Calculated properties

With PET-OMAD-S+D3(BJ) (machine-learned potential), we obtain for FeOCl-type TiNBr (+0.75% equibiaxial strain in (001)) a volume per atom of 17 Å3/atom. In the lab, unstrained TiNBr (Pmmn) shows a volume of 18.26 Å³/atom (diffraction).
With PBE+SOC, we obtain for bcc Rb (+1.6% equibiaxial strain in (001)) a volume per atom of 75 Å3/atom. In experiments on unstrained Rb (Im-3m), the volume is 88.14 Å³/atom (77 K, diffraction).
Calculations on t-LaVO4 (temperature: 300) with Boltzmann equation in PET-MAD, on a structure that the potential relaxed and DFT didn't yield a directionally averaged lattice contribution to the thermal conductivity at room temperature (MLFF + BTE) of 6.87 W/m-K, a phonon thermal conductivity in the direction of highest conductivity at room temperature from Boltzmann transport calculations with an ML potential of 9.38 W/m-K, a lattice thermal conductivity along the least conductive direction at room temperature (BTE, machine-learned potential) of 5.61 W/m-K, a max/min LTC anisotropy at room temperature (MLIP-BTE) of 1.67, a directionally averaged lattice thermal conductivity κ_L of the isotopically pure crystal at room temperature from the phonon BTE with an ML potential of 6.87 W/m-K and a mean relative phonon linewidth at room temperature (BTE, machine-learning potential) of 2.0 %.
With DFT (r2SCAN), we obtain for Li2ZnGeO4 (Pmn21) an electron density-of-states effective mass of 0.40 m₀, a m*_e along the lightest axis of 0.36 m₀, a maximum directional electron effective mass of 0.45 m₀, a vertical energy gap from the conduction band edge to the next band up of 3.08 eV, a hole density-of-states effective mass of 7.04 m₀ and a hole effective mass in the lightest direction of 4.01 m₀.
Calculations on rocksalt ScS (Fm-3m) (4 GPa) with MACE-MPA-0 (machine-learned potential) (remark: without LO-TO splitting) yield a highest Γ-point phonon frequency of 310 cm^-1.
Calculations on NaMnBi (P4/nmm) with r2SCANh yield a band gap calculated with the r2SCANh hybrid functional of 1.30 eV and an E_g,dir − E_g (r2SCANh) of 0.04 eV.
With DFT (LDA), we obtain for GeCrTe3 (R-3) a largest on-site spin moment of 3.409 μ_B. In experiments on GeCrTe3 (R-3), the ordered moment is 3 μB (layered van der Waals crystal, ferromagnetic, single crystal, for Cr, 10 K, magnetization).
With hybrid DFT (HSE06), we obtain for cubic CdO2 (Pa-3) a magnetic moment of 0.0 μ_B/atom.
With r2SCAN+rVV10, we obtain for orthorhombic PdSe2 (Pbca) a quasi-static Q_LSPR (−ε_1/ε_2) at 633 nm of 0.00, a R at 633 nm of 47 %, a daylight transmittance at a film thickness of 10 nm of 30 %, a polarization contrast in reflectance at 633 nm of 7 points, an avg. imaginary dielectric constant from band-to-band transitions (800–2500 nm) of 4.4 and an average 700–1350 nm optical absorption per particle volume for a small spherical nanoparticle in water of 1.9 μm² per μm³.
With DFT-PBEsol, we obtain for zincblende MgSe (F-43m) an E_f of -1.2 eV/atom. Measurements on MgSe (phase not stated) find a formation enthalpy of -272.9 kJ/mol.
With DFT (r2SCAN), we obtain for Gd2Rh2Pd2P3 (I-4m2) a density of 8.82 g/cm^3, a ΔE vs. competing phases of 1 meV atom⁻¹, a cohesive energy of 5.32 eV/atom and a density of states at the Fermi level of 0.48 per eV per atom.
With PBEsol+DMFT at 600 K, paramagnetic, we obtain for BeMnSiO4 (I-4) (double counting: following, kelvin: 600) a DMFT band gap in the paramagnetic phase of 5.2 eV, a DMFT long-time local moment along one axis in the paramagnetic state, maximum over sites of 4.9 μ_B and a maximum instantaneous local moment along a single axis (DMFT) of 4.88 μ_B.
Calculations on BaLu2F8 (C2/m) with DFT (r2SCAN) yield an E_f of -4.4 eV/atom.
Calculations on a two-dimensional crystal of ordered GaSe0.5S0.5 (parallel bilayer, Se-on-S stacking) with PBE+D3(BJ) yield an interlayer binding energy of the bilayer of 0.192 J/m2.
With DFT (r2SCAN), we obtain for LiMg2Sn2 (R-3m) a magnetic moment of 0.0 μ_B/atom.
Calculations on Rb2ZnSiS4 (I-4) with hybrid DFT (HSE06) yield a computed min. direct gap of 4.40 eV.
Calculations on La2Os2I (P63/mmc) with r2SCAN+rVV10 yield a density of 9.09 g/cm^3, a ΔE vs. competing phases of -40 meV atom⁻¹, a cohesive energy of 6.08 eV/atom and a density of states at the Fermi level of 1.19 per eV per atom.
Calculations on ZnBe2N2 (P63mc) with hybrid DFT (HSE06) yield a magnetic moment of 0.0 μ_B/atom.
With DFT (r2SCAN), we obtain for LiCaBO3 (P-62m) an E_f of -2.8 eV/atom.
Calculations on NaCl-type SrTe with DFT-PBEsol yield a volume per atom of 36 Å3/atom.
With r2SCAN+rVV10, we obtain for SrZn2P2 (P-3m1) a lowest Γ-point optical vibrational wavenumber of 87 cm^-1 and a highest phonon frequency at Γ with the non-analytical term correction of 326 cm^-1.
Calculations on ordered Ge0.5Si0.5C (R3m) (+1.6% equibiaxial strain in (0001)) with DFT-PBEsol yield a lattice strain perpendicular to the (0001) planes of -0.280 %.
With r2SCANh, we obtain for ordered Mg0.5Zn0.5Po (I-42d) a volume per atom of 34 Å3/atom.
With WC, we obtain for ordered Ge0.5Si0.5O2 (Cmmm) a computed E_gap of 2.5 eV.
With r2SCAN+rVV10, we obtain for VSbO5 (P21/m) a density of 5.17 g/cm^3, a ΔE vs. competing phases of 120 meV atom⁻¹ and a cohesive energy of 5.03 eV/atom.
Calculations on SiC (P-6m2) with GLLB-SC yield a computed lowest direct bandgap of 3.458 eV. When SiC (cubic, F-43m) is measured, the smallest direct gap is 6.0 eV (300 K).
With DFT (r2SCAN), we obtain for NaRhTl2 (Cmcm) a magnetic moment of 0.0 μ_B/atom.
With PBEsol, for the best-conducting or the mean polarisation, we obtain for LiCuSb (F-43m) (wavelength: 555, thickness: 10) an energy ħω_pl of the lowest plasma resonance (highest-conductivity or mean polarisation) of 2.41 eV.
With G0W0 with the Bethe-Salpeter equation (from r2SCAN), we obtain for CaB4O7 (Pmn21) a lowest direct excitonic transition energy from G₀W₀ and the Bethe–Salpeter equation of 9.74 eV and a computed electron–hole binding energy counted in the optical gap E_opt of 1.29 eV.
With DFT-PBEsol, we obtain for TiBCl (P-3m1) an E_f of -1.4 eV/atom.
Calculations on B2 ScPt (Pm-3m) with PBE+rVV10L yield a computed E_gap of 0.0 eV. In experiments on it, the band gap is 0 eV (CsCl type, a metal, no gap).
Calculations on NaGe2N3 (Imm2) with hybrid DFT (HSE06) yield a computed min. direct gap of 2.73 eV.